DFT results

| compound | space group | case | functional | remark | result | measured |
|---|---|---|---|---|---|---|
| Mg3Ag2P2Te | P4/mmm | - | DFT (r2SCAN) | - | electronic density of states near the Fermi level (within about 0.2 eV) 0.404 states/eV per atom | - |
| Ba7Y3O2 | Cmmm | - | hybrid DFT (HSE06) | - | electronic density of states near the Fermi level (within about 0.4 eV) 1.203 states/eV per atom | - |
| MnScN2 | C2/m | - | DFT (r2SCAN) | elastically unstable | elastic constant C44 -46.0 GPa; elastic constant C55 194 GPa; elastic constant C66 -30.0 GPa; elastic constant C15 -69.3 GPa; elastic constant C25 -6.0 GPa; elastic constant C35 -49.8 GPa | - |
| SrIn2 | P6_3/mmc | - | DFT (r2SCAN) | - | transition temperature Tc calculated with μ* set to 0.10 0.00 K; transition temperature Tc calculated with μ* set to 0.16 0.00 K | - |
| mullite-type Bi2Fe4O9 | - | substitutional Zn impurity at the Bi site (ZnBi), site fraction 1/4 | PBEsol+DMFT | not the ground state | largest local d moment surviving at long times in the paramagnet 4.632 μB; largest unscreened (instantaneous) d-shell local moment 4.671 μB | - |
| CaYIr4Ge4 | P4/mmm | - | DFT (r2SCAN) | - | atomic volume 17.7 A^3/atom | - |
| Mg(0001)/monolayer PtSe2 junction | - | - | r2SCAN+rVV10 | the sheet didn't stay whole | energy per unit area to separate the interface into unrelaxed slabs 1.38 J/m^2; interfacial spacing 2.23 angstrom; WF of the contact 3.74 eV; E_vac(with sheet) − E_vac(without sheet) 1.26 eV | - |
| GeTcO4 | P2_1/c | - | DFT (r2SCAN) | - | bulk modulus B 239 GPa | - |
| Hf2ZrO | Cc | +1% biaxial strain in the (001) plane, other dimensions held | HISS | - | electronic density of states near the Fermi level (within about 0.2 eV) 0.205 states/eV per atom; energy difference ΔE with respect to the unstrained lattice 4.092 meV per atom; average in-plane stress (σxx + σyy)/2 (tensile > 0) 3.671 GPa | - |
| HgScTc2O8 | P-3m1 | - | r2SCAN+rVV10 | - | magnetic moment per atom 0.06 Bohr magnetons per atom | - |
| NaTlNpF6 | P-31c | - | r2SCAN+U | - | magnetic moment per atom 0.33 Bohr magnetons per atom | - |
| In0.25Al0.1875Ga0.5625As/In0.1875Al0.375Ga0.4375As0.75Sb0.25 heterostructure on GaAs(001) | - | - | HSE06 + spin-orbit coupling | - | CBO (In0.1875Al0.375Ga0.4375As0.75Sb0.25 − In0.25Al0.1875Ga0.5625As) 0.265 eV; VBO (In0.25Al0.1875Ga0.5625As − In0.1875Al0.375Ga0.4375As0.75Sb0.25) -0.296 eV; calculated band gap Eg of In0.25Al0.1875Ga0.5625As 1.26 eV; calculated band gap Eg of In0.1875Al0.375Ga0.4375As0.75Sb0.25 1.23 eV | - |
| In3Bi | P4/mmm | - | r2SCAN+rVV10 | elastically unstable | elastic constant C11 40.6 GPa; elastic constant C12 45.0 GPa; elastic constant C13 45.5 GPa; elastic constant C33 41.9 GPa; elastic constant C44 6.8 GPa; elastic constant C66 6.7 GPa | - |
| ZrRuIrSi2 | I-4m2 | - | hybrid DFT (HSE06) | - | atomic volume 15.3 A^3/atom | - |
| ordered MgSe0.5S0.5 | P3m1 | - | DFT (r2SCAN) | - | average frequency weighted by the Mg partial VDOS 252 cm⁻¹; average frequency weighted by the Se partial VDOS 138 cm⁻¹; average frequency weighted by the S partial VDOS 230 cm⁻¹ | - |
| KZrAsO5 | C2/c | - | DFT (PBEsol) | - | lowest optical phonon frequency at Γ (imaginary shown as negative) 69.50 cm⁻¹; average high-frequency dielectric constant 3.667; directionally averaged long-wavelength refractive index 1.915 | - |
| Ba3SrCa2Te6 | C2/m | - | r2SCAN+rVV10 | - | √⟨u²⟩ per Cartesian component for Ba at 298 K 0.110 angstrom; √⟨u²⟩ per Cartesian component for Sr at 298 K 0.108 angstrom; √⟨u²⟩ per Cartesian component for Ca at 298 K 0.117 angstrom; √⟨u²⟩ per Cartesian component for Te at 298 K 0.108 angstrom | - |
| CdZn2Se3 | Imm2 | at 4 GPa | mBJ | - | calculated Eg^dir 2.514 eV | - |
| magnesium telluride (MgTe) | P3m1 | - | DFT (PBEsol) | - | atomic volume 33.4 A^3/atom | MgTe (P63mc): volume 33.00 Å³/atom (diffraction) |
| Co2Ni5Pd2 | C2/m | - | DFT (r2SCAN) | - | shortest Ni–Ni distance 2.43 angstrom; Co–Ni nearest-neighbor distance 2.47 angstrom; Ni–Pd nearest-neighbor distance 2.51 angstrom | - |
| Sc2IrGa5 | I4/mmm | - | DFT (r2SCAN) | - | Re εr at 633 nm wavelength -1.4; ε2 at 633 nm 24 | - |
| Nb3AsP6O24 | R3 | - | DFT (r2SCAN) | - | B/G 1.58; longitudinal speed of sound 5.54 km/s; shear-wave speed cs 3.24 km/s; mean sound speed 3.59 km/s; θD 442 K; lower limit of lattice thermal conductivity 1.1 W m⁻¹ K⁻¹ | - |
| (010) C28H22CuN8O6 surface | P-1 | terminated by H over O (out of CHO), H, half a layer of H, H, 2 N, C, CH (out of CHO) and O, from the bulk band edges | r2SCAN+rVV10 | - | CBM depth below vacuum 3.86 eV | - |
| SrGe3S4 | Pm | electrons | HSE06 + spin-orbit coupling | - | absolute Seebeck coefficient S(T = 600 K) at doping level N = 1e+18 cm⁻³ -490 uV/K; absolute Seebeck coefficient S(T = 600 K) at doping level N = 1e+19 cm⁻³ -292 uV/K; absolute Seebeck coefficient S(T = 600 K) at doping level N = 1e+20 cm⁻³ -104 uV/K | - |
| ordered Ga0.25Al0.75As0.75Sb0.25 | P3m1 | - | PET-MAD-S 1.6 (machine-learned potential) | - | lowest optical phonon frequency at Γ (imaginary shown as negative) 47.81 cm⁻¹ | - |
| NiGa2VO6 | C2/c | - | r2SCAN+U | - | bulk modulus B 176 GPa | - |
| Ca2Ni4AgSb3 | P-4m2 | - | hybrid DFT (HSE06) | doubtful: it includes the strain energy of another functional's geometry | formation energy per atom -0.50 eV atom⁻¹ | - |
| Y2ScIn2 | P4/mbm | - | DFT (r2SCAN) | metallic, and in good metals electrons carry most of the heat | B/G 1.41; longitudinal speed of sound 4.75 km/s; shear-wave speed cs 2.87 km/s; mean sound speed 3.17 km/s; θD 313 K; lower limit of lattice thermal conductivity 0.64 W m⁻¹ K⁻¹ | - |
| Ba5Fe3W2O15 | C2/m | - | hybrid DFT (HSE06) | - | max abs(m) in Fe atomic spheres 3.98 μB; max abs(m) in O atomic spheres 0.13 μB | - |
| Sc2CoRh3Sn2 | Fmmm | +3% [100] uniaxial strain, lateral dimensions fixed | HSE12s | - | calculated VBM–CBM gap 0.00 eV | - |
| (110) Cu2InBSe4 surface | I-4 | terminated by Se over CuIn, from the bulk band edges | hybrid DFT (HSE06) | - | surface ionization potential (IP) 5.61 eV | - |
| monoclinic RbCN | - | at 0.5 GPa | SOGGA | - | calculated Eg^dir 5.117 eV | - |